First-principles data

orthorhombic RhGe; r²SCAN; superconducting gap parameter Δ: 0.33 meV; superconducting gap spread: 69 %; London penetration length: 60 nm; ξ: 180 nm; electronic heat capacity coefficient renormalised by electron-phonon coupling: 3.5 mJ/(K² mol of formula units); sum of the spin-up and spin-down DOS at the Fermi energy: 0.45 per eV per atom [measured: Sommerfeld coefficient 3.54 mJ/(mol K²) (below 6 K, from the heat capacity, on a polycrystal)]
Mg1 Ru1 Sc2 in P4/mmm, tetragonal; r²SCAN; hull distance: 0.0 meV atom⁻¹; atomization energy per atom: 4.44 eV per atom; electronic DOS g(EF): 0.41 per eV per atom; band value of the electronic specific heat coefficient: 3.84 mJ/(mol K²); ρ_calc: 4.42 g cm⁻³
ordered Zr0.5Ti0.5Ir3 in Fm-3m, cubic, -0.8% uniaxial strain along [001]; PBEsol+DMFT; γ: 6.204 mJ/(mol K²)
Ge1 Te1 Y2 in R3m, rhombohedral; r2SCAN+rVV10; hull distance: 81 meV atom⁻¹; atomization energy per atom: 5.16 eV per atom; electronic DOS g(EF): 0.07 per eV per atom; band value of the electronic specific heat coefficient: 0.64 mJ/(mol K²); ρ_calc: 5.66 g cm⁻³; DFT+SOC formation energy: -1.345 eV per atom
Li2 S6 Ti1 V2 in C2/m, monoclinic; r²SCAN; hull distance: 1 meV atom⁻¹; atomization energy per atom: 4.58 eV per atom; electronic DOS g(EF): 0.14 per eV per atom; band value of the electronic specific heat coefficient: 3.7 mJ/(mol K²); ρ_calc: 3.13 g cm⁻³
Bi1 C2 S1 Y4 in P-6m2, hexagonal; r²SCAN; hull distance: 37 meV atom⁻¹; atomization energy per atom: 5.75 eV per atom; electronic DOS g(EF): 0.16 per eV per atom; band value of the electronic specific heat coefficient: 2.96 mJ/(mol K²); ρ_calc: 6.13 g cm⁻³; DFT+SOC formation energy: -1.125 eV per atom
B4 Cr1 Fe2 Mg1 in Pmmm, orthorhombic; PBEsol+DMFT; γ: 34.544 mJ/(mol K²)
O1 Pd1 Sc4 Sn1 in Cmcm, orthorhombic; r²SCAN; hull distance: 109 meV atom⁻¹; atomization energy per atom: 5.14 eV per atom; electronic DOS g(EF): 0.45 per eV per atom; band value of the electronic specific heat coefficient: 7.49 mJ/(mol K²); ρ_calc: 5.22 g cm⁻³; DFT+SOC formation energy: -1.378 eV per atom
Cu1 Ni2 in Cmcm, orthorhombic; r²SCAN; hull distance: 60 meV atom⁻¹; atomization energy per atom: 4.34 eV per atom; electronic DOS g(EF): 1.21 per eV per atom; band value of the electronic specific heat coefficient: 8.55 mJ/(mol K²); ρ_calc: 9.29 g cm⁻³
AlB2-type ScB2; PET-OMAD-S (machine-learned potential); S(298.15 K): 34.62 J/(mol K)
Mo2TeSe2S in P3m1; r2SCAN+rVV10; hull distance: 43 meV atom⁻¹; atomization energy per atom: 4.49 eV per atom; electronic DOS g(EF): 0.06 per eV per atom; band value of the electronic specific heat coefficient: 0.84 mJ/(mol K²); ρ_calc: 6.69 g cm⁻³; DFT+SOC formation energy: -0.655 eV per atom
Ru4 Ti5 W1 in P4/mmm, tetragonal, at 4 GPa; PBEsol+DMFT; γ: 12.88 mJ/(mol K²)
Cu3 Pd4 Sn1 in P4/mmm, tetragonal; r²SCAN; hull distance: 15 meV atom⁻¹; atomization energy per atom: 4.20 eV per atom; electronic DOS g(EF): 0.28 per eV per atom; band value of the electronic specific heat coefficient: 5.20 mJ/(mol K²); ρ_calc: 10.7 g cm⁻³; DFT+SOC formation energy: -0.283 eV per atom
Ag2 Ru1 Sc3 in P4/mmm, tetragonal, -1% uniaxial strain along [001]; PBEsol+DMFT; γ: 8.568 mJ/(mol K²)
Ta1 Ti2 in P6/mmm, hexagonal; r²SCAN; hull distance: 51 meV atom⁻¹; atomization energy per atom: 5.73 eV per atom; electronic DOS g(EF): 0.76 per eV per atom; band value of the electronic specific heat coefficient: 5.37 mJ/(mol K²); ρ_calc: 8.67 g cm⁻³; DFT+SOC formation energy: 0.046 eV per atom
B6 Cr1 V2 in P6/mmm, hexagonal; PBEsol+DMFT; γ: 16.515 mJ/(mol K²)
Fe1 Mn4 in I4/m, tetragonal, on the lattice of FeNi4; PBEsol+DMFT; γ: 37.780 mJ/(mol K²)
HfTi5N5 in C2/m; r²SCAN; S_vib(50 K): 6 J/(mol K); S_vib(100 K): 32 J/(mol K); S_vib(200 K): 110 J/(mol K); S_vib(298 K): 184 J/(mol K); S_vib(600 K): 348 J/(mol K); S_vib(1000 K): 481 J/(mol K)
Pt8Al, (100) film, about 8 Å thick ({110} on the underlying cubic axes), with Ni for the outermost Pt; PBEsol+DMFT; γ: 87.219 mJ/(mol K²)
Be2 C1 N2 O1 in P63cm, hexagonal; PET-MAD, harmonic, on a structure that the potential relaxed and DFT didn't; edge ratio ν_high/ν_low of the lowest-lying vibrational band gap predicted by an ML potential (1 for a gapless spectrum): 1.02; zero-point energy from a machine-learned potential: 136.1 meV atom⁻¹; harmonic lattice entropy at 298 K from ML force field phonons: 37.8 J/(mol K)
Ge2 Ti1 in P21/m, monoclinic; PBEsol+DMFT (remark: doubtful: the k-mesh, or the interpolation on it, may be too coarse); γ: 2.376 mJ/(mol K²)
Sc10Ge6C in P-31m; r²SCAN; hull distance: 0.0 meV atom⁻¹; atomization energy per atom: 5.13 eV per atom; electronic DOS g(EF): 0.52 per eV per atom; band value of the electronic specific heat coefficient: 20.9 mJ/(mol K²); ρ_calc: 4.60 g cm⁻³
Cu1 Rh1 Ru1 Ta1 in F-43m, cubic; r²SCAN; hull distance: 78 meV atom⁻¹; atomization energy per atom: 6.21 eV per atom; electronic DOS g(EF): 1.00 per eV per atom; band value of the electronic specific heat coefficient: 9.48 mJ/(mol K²); ρ_calc: 13.12 g cm⁻³; DFT+SOC formation energy: -0.312 eV per atom
Al3 Pd5 in Cmmm, orthorhombic; PBEsol; lowest Γ-point phonon frequency excluding acoustic modes (imaginary reported as negative): 54.83 cm⁻¹; isotropically averaged linear thermal expansion coefficient (TEC) at 300 K: 11.39 10⁻⁶/K; Gruneisen gamma at 300 K: 2.247; constant-pressure heat capacity (Cp) at 300 K: 191.28 J/(mol K); S(298.15 K): 253.04 J/(mol K)